First-principles data

When YNaCs2I6 (P21/c) is measured, the optical gap is 3.65 eV (powder, diffuse reflectance). an optimally tuned hybrid with spin-orbit coupling predicts that cubic YNaCs2I6 in Fm-3m, No. 225 has a calculated E_gap of 5.48 eV.

PBEsol predicts that GaBNP in P3m1 (-3% biaxial strain in the (0001) plane) has a (0001) out-of-plane strain of 0.726 %.